Simulation summary

a calculation of Ce³⁺'s light (PBEsol ΔSCF and a learned potential's force constants) predicts that tetragonal lanthanum oxyiodide [P4/nmm] has a Ce³⁺ emission bandwidth at 300 K (each of the two bands) of 194 meV.